orthorhombic nickel monosilicide (001) on top of rhombohedral LiRhO2(0001) by r²SCAN+rVV10 (remark: this method failed a lab check: work of separation) -> work of separation 1.13 J/m²
BeZnS2 in I-42d, #122 by r²SCAN -> static dielectric constant 8.0
CuTiSi in Pnma, #62, (1 1 2) facet by r²SCAN -> surface energy 1.99 J/m²
monoclinic As2Se3 in P21/c by r²SCAN -> Frohlich coupling (hole) 0.64, Frohlich coupling (electron) 0.55
IrNi4Ca2Ge3 in P-4m2, #115 by r²SCAN -> shear modulus 37.1 GPa, Young's modulus 101 GPa, Poisson ratio 0.36, density 7.53 g/cm³, hydrostatic bulk modulus 119 GPa, universal anisotropy index 0.58
AlGeP in P3m1, #156 by r²SCAN -> static dielectric constant 11.4
cubic TmMg(110) deposited on olivine-type calcium orthogermanate (010) by r²SCAN+rVV10 with HSE06 band edges (remark: this method failed a lab check: a barrier's change between two metals on one substrate; 4f levels left out) -> electron barrier 0.31 eV, hole barrier 5.14 eV
Pt2BaO4 in I4_1/a, #88 by r²SCAN (remark: elastically unstable) -> elastic constant (C16) 19.0 GPa
C12H8MnN2O4 in C2/c, #15 by r²SCAN+rVV10 -> energy above hull 212 meV/atom, cohesive energy 5.38 eV/atom, density 1.91 g/cm³
K2MoO2S2 in C2/c by r²SCAN+rVV10 -> electrons per atom (filled shells, S 3p) 4.7, band centre from the valence band top (filled shells, S 3p) -1.49 eV
AgTiZr4 in P4/mmm, #123 by r²SCAN -> plasma frequency 3.00 eV, rms Fermi velocity 2.71 ×10⁵ m/s, resistivity times mean free path 16.3 ×10⁻¹⁶ Ω m², lowest plasma frequency 2.96 eV, highest plasma frequency 3.09 eV, resistivity times mean free path along best axis 16.2 ×10⁻¹⁶ Ω m²
Sn2Na in C2/m, #12 by r²SCAN -> formation energy -0.19 eV per atom; vs measured: formation enthalpy = -62.75 kJ/mol (298 K, acid solution calorimetry)
BiEuBa2Na3Sb2 in Amm2, #38 by HSE06 -> calculated band gap 1.18 eV
ordered In0.75Ga0.25Se0.75S0.25 in R3m, #160 by vdW-DF2 -> electron effective mass 0.08 electron masses
NpSc6O12 in R-3, #148, (0001) facet by r²SCAN -> surface energy 0.93 J/m²
Ca2Sb2O2Se3 in C2/m, #12, (1 1 0) facet, terminated by Se over SbO, from the bulk band edges by HSE06 -> surface ionization energy 4.37 eV